Computed values

Co2Ni2CuRu2 (space group Pm) was studied in DFT-r2SCAN, where its net spin moment equals 1.0 Bohr magnetons per atom.
Within r2SCAN+rVV10, K8H3Br4Cl (space group R-3m, #166) is found to have a potassium 3p occupation number per atom of 6.0, an occupied K 3p band centre relative to the VBM of -12.80 eV, a hydrogen 1s occupation number per atom of 1.6, an occupied H 1s band centre relative to the VBM of -0.12 eV, a bromine 4p occupation number per atom of 5.8 and an occupied Br 4p band centre relative to the VBM of -1.85 eV.
Within DFT-r2SCAN, YBiRu2O7 (space group Imma) is found to have an yttrium 4d occupation number per atom of 1.1, an occupied Y 4d band centre relative to the VBM of -4.88 eV, a bismuth 6s occupation number per atom of 1.8, an occupied Bi 6s band centre relative to the VBM of -9.38 eV, a bismuth 6p occupation number per atom of 1.2 and an occupied Bi 6p band centre relative to the VBM of -5.43 eV.
Within DFT-r2SCAN, GaPd5Zr (space group P4/mmm, #123) (-1% uniaxial strain along [001]) is found to have a unit cell dimension a of 4.034 Å, a unit-cell edge length c of 6.907 Å, a crystallographic density D_x of 10.24 g/cm³, an average distance from each atom to its closest neighbor of 2.598 Å, a shortest Ga–neighbor distance in the first coordination shell of 2.514 Å and a longest Ga–X distance (X = first-shell neighbor) of 2.514 Å.
The (100) surface of Mn2FeOs2Ir (space group Pmma) was studied in RPBE (remark: on (100), next to Ir, Mn and Os), where its dissociative adsorption barrier of gas-phase N2 (RPBE) equals 1.41 eV.
Within BEEF-vdW, alpha-NiS is found to have a local spin moment on Ni of 0.80 Bohr magnetons. Experimentally, it has an ordered moment of 1.5 μB (B8 (NiAs type), for Ni, at 0 K).
Within HSE06+SOC, electron carriers in Mg2TeO5 (space group C2/c, #15) is found to have a Seebeck coefficient at 300 K and a carrier concentration of 1e+18 cm⁻³ of -392 μV K⁻¹, a Seebeck coefficient at 300 K and a carrier concentration of 1e+19 cm⁻³ of -202 μV K⁻¹ and a Seebeck coefficient at 300 K and a carrier concentration of 1e+20 cm⁻³ of -63 μV K⁻¹.
Ga2PN (space group Amm2, #38) was studied in r2SCAN+rVV10, where its optical absorption threshold at 10 per micron equals 2.154 eV, its optical reflectivity at a wavelength of 589 nm equals 28.78 %, its refractive index at 589 nm equals 3.247, its optical extinction coefficient at a wavelength of 589 nm equals 0.447, its refractive index at 193 nm equals 1.857 and its optical extinction coefficient at a wavelength of 193 nm equals 2.157.
Zn2Rb3Cs3O5 (space group Cm, #8) was studied in r2SCAN+SOC, where its spin splitting ΔE_VB equals 0.00 meV and its magnitude of the conduction-band spin splitting equals 0.00 meV.
Ga5Sc4Ca (space group P4/mmm, #123) was studied in DFT-r2SCAN, where its volume equals 20 Å3/atom.
Within r2SCAN+SOC, hole-type charge carriers in In4GeSb2Te (space group I-42m, #121) (remark: The undoped crystal's own electrons and holes change the coefficient by 10 μV/K or more up to 10¹⁹ per cm³ at 300 K, up to 10¹⁹ at 600 K and up to 10¹⁹ at 900 K, and the second set's often at heavier doping and lower temperature too. Those values, of which some even have their sign reversed, hang on the gap, and on giving electrons and holes the same relaxation time. r2SCAN usually makes a gap too narrow. HSE06 gives these bands a gap of 0.22 eV) is found to have a maximum power factor divided by relaxation time at 600 K with a Seebeck coefficient magnitude of at least 100 μV/K of 15 ×10¹⁰ W/(m K² s) and a maximum power factor divided by relaxation time at 900 K with a Seebeck coefficient magnitude of at least 100 μV/K of 34 ×10¹⁰ W/(m K² s).
the CuSrTeF (101) surface (space group P4/nmm, #129) (terminated by Te over CuF) was studied in DFT-r2SCAN, where its Te surface-atom displacement along the outward normal, referenced to the slab center equals 0.13 Å.
marcasite-type RuSb2 (space group Pnnm) was studied in vdW-DF3-opt2, where its computed band gap equals 0.0 eV. When it is measured, the band gap is 0.3 eV (powder, 300 K, thermal activation of conductivity).
Within r2SCAN with HSE06 band edges, the vanadium self-interstitial in V2O11Se2 (space group C2/c, #15) is found to have an E(3+/+) - E_VBM of 1.69 eV, an E_CBM - E(3+/+) of 2.05 eV, an E(+/0) - E_VBM of 2.65 eV, an E_CBM - E(+/0) of 1.08 eV and an E(0/−) - E_VBM of 3.33 eV.
a-C62B38 (3.042 g/cc) was studied in r2SCAN+rVV10 (remark: a learned potential made the glass; the glass is under strong stress), where its k_min(300 K) in the Cahill-Pohl model equals 1.9 W/(m K), its Cahill minimum lattice thermal conductivity κ_min at high temperature equals 5.3 W/(m K), its compressional wave velocity equals 14.8 km s⁻¹ and its transverse sound velocity equals 8.71 km s⁻¹.
Within DFT-r2SCAN, the Ga3Co4Ge (211) surface (space group Im-3m, #229) is found to have a specific surface energy of 1.6 J/m2.